Computed values

| Crystal | Symmetry | Case | Functional | Remark | Result | expt. |
|---|---|---|---|---|---|---|
| α-CdSO₄ | - | - | r2SCAN shifted to the HSE06 gap | - | direct absorption onset at α = 1 μm⁻¹ 6.66 eV; computed absorption edge offset above E_g 1.40 eV; direct absorption onset at α = 10 μm⁻¹ 7.18 eV; direct absorption coefficient at 589 nm 0.00 per μm; theoretical maximum power conversion efficiency of a 0.5 μm thick solar cell from direct absorption 0.0 % | - |
| monoclinic K₂PbCd₂Te₄ | C2/m | - | r2SCAN + spin-orbit coupling | - | energy separation of the spin-split valence bands 0.00 meV; k-linear spin-splitting coefficient of the valence band 0.00 eV Å; energy separation of the spin-split conduction bands 0.00 meV; conduction-band spin-splitting coefficient α 0.00 eV Å | - |
| tetragonal Li₂SrSnSe₄ | I4̄2m | - | WC | - | average volume per atom 25.2 A^3/atom | - |
| full-Heusler Co₂MnSn | - | - | rVV10 | - | site-resolved spin magnetic moment of Co 1.02 μ_B; site-resolved spin magnetic moment of Mn 3.09 μ_B | ordered moment 0.75 μB (L2_1, for Co), ordered moment 3.6 μB (L2_1, for Mn) |
| ramsdellite-type TiO₂ | - | - | B3LYP | - | average volume per atom 11.7 A^3/atom | volume 11.43 Å³/atom (diffraction) |
| monoclinic CuZrS₃ | P2₁/m | - | DFT (r2SCAN) | - | average volume per atom 17.6 A^3/atom | - |
| orthorhombic Y₃PS₆ | Cmc2₁ | - | DFT (r2SCAN) | - | electric field gradient V_zz at P -9.29 ×10²¹ V/m²; P quadrupolar asymmetry parameter η_Q 0.16 | - |
| tetragonal Hf₄NiP | P4/mcc | - | DFT (r2SCAN) | - | second-order elastic constant C11 237 GPa; second-order elastic constant C12 130 GPa; second-order elastic constant C13 88.9 GPa; second-order elastic constant C33 240 GPa; second-order elastic constant C44 85.8 GPa; second-order elastic constant C66 48.3 GPa | - |
| monoclinic FeHfCl₆ | C2/c | - | hybrid DFT (HSE06) | - | high-frequency dielectric constant 3.26; refractive index (RI) 1.80; double refraction 0.144; below-bandgap Fresnel reflectance 0.082; electronic polarizability 20.3 Å³ per formula unit | - |
| monoclinic Au₂MgSiO₄ | C2/m | - | DFT (PBEsol) | - | θ_D from elastic constants 398.9 K | - |
| BaGa2SnS6 | C2/c | - | r2SCAN+rVV10 | - | convex hull distance ΔE_hull 81 meV/atom; atomisation energy per atom 4.08 eV per atom; theoretical density 4.12 g/cc; ΔH_f (incl. SOC) -1.060 eV per atom | - |
| ZnO | - | F substitutional on O paired with an In substitutional on Zn | hybrid DFT (HSE06) | - | (0/2+) charge transition level above the VBM 2.43 eV; (0/2+) charge transition level below the CBM 0.10 eV | - |
| Ag3Zn4Al4 | P-1 | - | DFT (r2SCAN) | - | unscreened plasma energy of the conduction electrons 7.50 eV; smallest principal Drude plasma energy ħω_p 6.55 eV; lowest-energy plasmon 12.68 eV; plasmonic figure of merit −ε′/ε″ at 633 nm 1.5; solar-weighted absorptance of an optically thick sample 18 %; visible light transmission (VLT) through a 10 nm film 19 % | - |
| tetragonal HoRu₂Si₂ | I4/mmm | - | DFT (r2SCAN) | metallic, and in good metals electrons carry most of the heat | Pugh's ratio B/G 1.91; longitudinal sound velocity 5.72 km/s; shear-wave speed c_s 3.18 km/s; average acoustic velocity 3.54 km/s; θ_D 415 K; theoretical minimum κ_L 1.0 W m⁻¹ K⁻¹ | - |
| In2TiSe5 | C2/m | - | DFT (r2SCAN) | - | computed E_g^dir 0.76 eV | - |
| tetragonal HfNb₂In | P4/mmm | - | DFT (r2SCAN) | - | color coordinate L* 80; CIELAB a* 0.00; CIE 1976 b* coordinate -1; C*_ab 1 | - |